First-principles data

compound; symmetry; system; theory; remark; result; measured
monoclinic Sr5Cr3O12F; P21, no. 4; -; r²SCAN+U; -; "mean vibrational wavenumber of the Sr sublattice 131 1/cm; mean vibrational wavenumber of the Cr sublattice 393 1/cm; mean vibrational wavenumber of the O sublattice 403 1/cm; mean vibrational wavenumber of the F sublattice 217 1/cm"; -
cubic TaRuRhIn; F-43m, no. 216; -; DFT (r2SCAN); -; "average volume of tantalum atoms by Bader partitioning 13.7 Å3; average volume of ruthenium atoms by Bader partitioning 18.1 Å3; average volume of rhodium atoms by Bader partitioning 17.7 Å3; average volume of indium atoms by Bader partitioning 14.7 Å3"; -
triclinic CrPuO4(OH)2; P-1, no. 2; -; DFT (r2SCAN); -; "valence band effective density of states Nv at room temperature 2e+19 cm^-3; ΔE to next VB (same spin) 0.63 eV; energy distance to the opposite-spin VBM 1.15 eV"; -
BeTe(110) on SrTiO3(110); -; -; r²SCAN+rVV10; -; "interfacial work of separation 1.50 J m-2; smallest cross-interface atomic separation 1.56 Å; interfacial dipole 1.44 eV"; -
CsAgBr2; R-3m; -; PET-OMat-S (machine-learned potential); -; volume 34.9 Å3/atom; CsAgBr2 (Cmcm): volume 33.86 Å³/atom (diffraction)
Ge (germanium); -; hydrogen interstitial next to an oxygen interstitial; hybrid DFT (HSE06); -; "binding energy of the complex for Fermi level at the valence band maximum (positive = bound) 1.04 eV; binding energy of the complex for Fermi level in the middle of the gap (positive = bound) 1.04 eV; binding energy of the complex for Fermi level at the conduction band minimum (positive = bound) 0.44 eV; binding energy of the complex for neutral defects (positive = bound) 0.96 eV"; -
triclinic C10H9BrN4OS; P-1, no. 2; -; hybrid DFT (HSE06); -; calculated energy gap 3.19 eV; -
tetragonal Mn2VF6; P42/mnm, no. 136; -; r²SCAN+U; -; "Néel temperature TN 40 K; molecular-field ordering temperature 53 K; Weiss constant θ -40 K; energy width of the spin-wave spectrum 7.4 meV; maximum magnon velocity 2.0 km/s; minimum magnon velocity v_min 1.6 km/s"; -
hexagonal Au2HfAl; P63/mmc, no. 194; -; DFT (r2SCAN); -; "elastic constant C11 226 GPa; elastic constant C12 132 GPa; elastic constant C13 113 GPa; elastic constant C33 236 GPa; elastic constant C44 57.1 GPa"; -
Mg2Ir5ZnP2; P4/mbm; 193Ir Mössbauer spectrum; DFT (r2SCAN); -; mean isomer shift δ with respect to metallic iridium -0.61 mm/s; -
TlAg2CuF8; I-4; -; DFT (r2SCAN); -; "valence band effective density of states Nv at room temperature 6.7e+20 cm^-3; ΔE to next VB (same spin) 0.13 eV; energy distance to the opposite-spin VBM 0.08 eV"; -
InGaZnO4; P2/m; Hf on In's site next to a vacancy of Zn, an ordered alloy; hybrid DFT (HSE06); the host may rearrange around Hf_In–v_Zn(+1); "metastable (0/+) thermodynamic transition level above the valence band edge 0.86 eV; metastable (0/+) thermodynamic transition level below the conduction band edge 2.12 eV"; -